[DFT (r2SCAN)] Ba2Ru2As2N (space group C2/m): worst-axis ρ0λ = 73.1 ×10⁻¹⁶ Ω m²
[DFT (r2SCAN)] BaBiGaO4 (space group P2_1/m): hull distance = 70 meV/atom, cohesive energy of the solid = 4.72 eV per atom, volumetric mass density = 6.30 g/cm3, heat of formation with spin-orbit effects included = -2.018 eV per atom
[DFT (r2SCAN)] LaPd4Ge (space group Cmmm): average QTAIM atomic volume of La = 20.8 Å³, average QTAIM atomic volume of Pd = 18.1 Å³, average QTAIM atomic volume of Ge = 15.8 Å³
[hybrid DFT (HSE06)] a-Hf12.5Al25O62.5, interstitial Co (Co_i) (remark: this method missed its lab check; a learned potential made the glass): site-to-site standard deviation of the vertical transition level (+4 → +3) relative to the valence band maximum = 0.48 eV, site-to-site standard deviation of the vertical transition level (+3 → +2) relative to the valence band maximum = 0.39 eV, site-to-site standard deviation of the vertical transition level (+2 → +1) relative to the valence band maximum = 0.55 eV, site-to-site standard deviation of the vertical transition level (+1 → +2) relative to the valence band maximum = 0.53 eV, site-to-site standard deviation of the vertical transition level (0 → +1) relative to the valence band maximum = 0.31 eV
[OFR2] Au3Cu (space group Pm-3m), Pt atom occupying an Au lattice site (Pt_Au), 1/24 substitution: DOS near EF (about ±0.4 eV) = 0.283 states/eV per atom
[DFT (r2SCAN)] Sr2CoCuP2 (space group P-6m2): average QTAIM atomic volume of Sr = 18.4 Å³, average QTAIM atomic volume of Co = 17.5 Å³, average QTAIM atomic volume of Cu = 16.9 Å³, average QTAIM atomic volume of P = 26.8 Å³
[r²SCAN+U shifted to the HSE06 gap] Cu3Co3Te2O16 (space group P1): calculated absorption edge offset above Eg = 0.08 eV, photon energy hν at the 10 per micron onset of direct absorption = 1.67 eV, direct optical absorption coefficient α at λ = 589 nm = 32 per μm, ideal PCE at 0.5 μm absorber thickness (direct transitions only) = 29.5 %
[DFT (r2SCAN)] Rb3YF6 (space group I4/mmm): volume = 23.5 Å^3/atom; vs experiment: volume = 20.16 Å³/atom (diffraction)
[r²SCAN+rVV10] Fr2YCuBr6 (space group Fm-3m): Cu–Br nearest-neighbor distance = 2.67 Å, Y–Br nearest-neighbor distance = 2.79 Å, Fr–Br nearest-neighbor distance = 3.86 Å
[PBEsol+DMFT at 600 K with a fixed double counting] YMgCo2 (space group Pmma), double counting: fixed, bands: pbesol, kelvin: 600: magnetic-ion character at the poorer band edge in DMFT, set to 0 if gapless or if a wide band determines the gap = 0.00 %
[DFT (r2SCAN)] Ni2PtZn4 (space group I4/mmm): plasma frequency ωp = 4.58 eV, rms band velocity at the Fermi level = 5.68 ×10⁵ m/s, electrical resistivity times electron MFP = 15.3 ×10⁻¹⁶ Ω m², lowest Drude plasma frequency = 3.82 eV, largest intraband plasma frequency = 5.81 eV, resistivity–mean free path product along the best axis = 9.91 ×10⁻¹⁶ Ω m²
[DFT-PBEsol] CdSn3Te4 (space group P4/mmm): ΔEf = -0.28 eV per atom
[DFT (r2SCAN)] SrLa2Ru (space group P-3m1): net spin moment = 0.06 Bohr magnetons per atom
[HSE03] Y2Cu2Zn (space group Immm), constrained to the Y2Pt2Zn lattice: DOS near EF (about ±0.2 eV) = 0.636 states/eV per atom
[DFT (r2SCAN)] HfFe2Si2 (space group I4/mmm): net spin moment = 0.00 Bohr magnetons per atom
[r²SCAN+rVV10] AgGaS2 (110) covered by HfS2 (0001): interface separation energy = 0.21 J/m2, shortest nearest-neighbour distance across the interface = 3.27 Å, interface dipole barrier = -0.01 eV
[DFT (r2SCAN)] Ti2PS (space group R3m): CIELAB lightness L* = 75, a* = 3, CIELAB yellow-blue coordinate b* = 15, CIELAB chroma C* = 16
[DFT (r2SCAN)] Ta2Nb5Sn (space group I4/mmm): bulk modulus = 175 GPa
[DFT (LDA)] Mn5CoNi (space group R3m), -2% biaxial strain in the (0001) plane: calculated band gap = 0.00 eV
[DFT (r2SCAN)] Ca3Al (space group Pm-3m): ΔEf = -0.05 eV per atom
[DFT (r2SCAN)] Ca2PdAu6 (space group P-3m1): CIELAB lightness L* = 81, a* = 0.00, CIELAB yellow-blue coordinate b* = 2, CIELAB chroma C* = 2
[hybrid DFT (HSE06)] KFeCr2O7(O2) (space group P2_1/m): calculated band gap = 1.43 eV
[DFT (r2SCAN)] YScGa2N4 (space group I-4m2): effective mass of electrons = 0.50 m0
[r²SCAN+U] NiNb2O6 (space group P1): 3d-projected electron count per Ni site in the occupied bands = 8.2, centroid of the occupied Ni 3d PDOS (E_VBM = 0) = -2.61 eV, 4d-projected electron count per Nb site in the occupied bands = 2.5, centroid of the occupied Nb 4d PDOS (E_VBM = 0) = -4.48 eV, 2p-projected electron count per O site in the occupied bands = 4.9, centroid of the occupied O 2p PDOS (E_VBM = 0) = -3.19 eV